* r-BN, at 4.5 GPa: r²SCAN+rVV10 (remark: doubtful) lattice thermal conductivity along the c axis at 300 K 31.71 W/(m K) [expt.: BN (P63/mmc) at ambient pressure: thermal conductivity = 4.8 W/(m K) (along c, 295 K, time-domain thermoreflectance)]
* rhombohedral AlSiS in R-3m: rVV10 (remark: doubtful) lattice thermal conductivity along the c axis at 300 K 3.577 W/(m K)